Fr₂FeF₆ in #139 by r²SCAN+U -> other spins edge below the valence band top 1.16 eV, other spins edge above the conduction band bottom 1.79 eV
SrMn(PO₄)₂ in #12 by r²SCAN+U -> Neel temperature 2.9 K, mean field temperature 18 K, Curie Weiss temperature -21 K
CrSbSe₃ in #11 by r²SCAN+rVV10 -> other spins edge below the valence band top 0.10 eV, other spins edge above the conduction band bottom 0.71 eV
Pd₁₂GaSn₃ in #123 by r²SCAN -> mean Bader basin volume (Pd) 16.0 Å³, mean Bader basin volume (Ga) 12.2 Å³, mean Bader basin volume (Sn) 15.4 Å³
Ba₃BiO₆ in #14, (001) surface, terminated by O over BaBi by r²SCAN -> work function 3.9 eV
Sc₃RhB₇ in #63 by r²SCAN -> states at the Fermi level 0.27 per eV per atom
sulvanite Cu₃VS₄ in #215 by BEEF-vdW -> computed least direct gap 1.30 eV
Ba₂ScHO₃ in #129 by r²SCAN -> field gradient Vzz (Sc) 4.52 ×10²¹ V/m², field gradient's asymmetry (Sc) 0.00, quadrupole coupling size (Sc) 24.1 MHz, highest NQR line (Sc) 5.16 MHz, field gradient Vzz (H) 0.049 ×10²¹ V/m², field gradient's asymmetry (H) 0.00
cubic pyrochlore Ca₂Ta₂O₇ by r²SCAN -> r2SCAN gap without the coupling 2.77 eV
SnSe₃ in #11 by r²SCAN+rVV10 -> electrons per atom (filled shells, Sn 5s) 1.8, band centre from the Fermi level (filled shells, Sn 5s) -6.47 eV, electrons per atom (filled shells, Sn 5p) 1.9, electrons per atom (filled shells, Se 4p) 4.2, band centre from the Fermi level (filled shells, Se 4p) -3.69 eV
BaY₂Si₃O₁₀ in #11 by HSE -> computed least direct gap 6.68 eV
CuZn₂GaSe₄ in #160 by r²SCAN -> permittivity at 633 nm (ε1) 5.6, permittivity at 633 nm (ε2) 1.9
Ir₂InB₂ in #139 by r²SCAN -> mean Bader basin volume (Ir) 17.9 Å³, mean Bader basin volume (In) 16.0 Å³, mean Bader basin volume (B) 5.7 Å³
KZnBe₃F₉ in #188 by r²SCAN + SOC -> valence spin splitting 1 meV, conduction spin splitting 0.00 meV
BaZrO₃ in #65 by r²SCAN -> computed band gap 3.6 eV [lab value: BaZrO3 (cubic perovskite, Pm-3m): band gap 4.76 eV (UV-visible transmittance)]
Ca₄GeSe₅ in #79, temp. 300 K by r²SCAN+rVV10 -> lattice thermal conductivity within one 100 nm grain (a) 1.8 W/(m K), lattice thermal conductivity within one 100 nm grain (b) 1.8 W/(m K), lattice thermal conductivity within one 100 nm grain (c) 1.9 W/(m K)